Electron affinity
- F: 3.40 eV
- Cd: no stable anion
- Cl: 3.61 eV
- He: no stable anion
- Ba: 0.14 eV
- V: 0.53 eV
- Ne: no stable anion
- Lu: 0.24 eV
- S: 2.08 eV
- Ca: 0.025 eV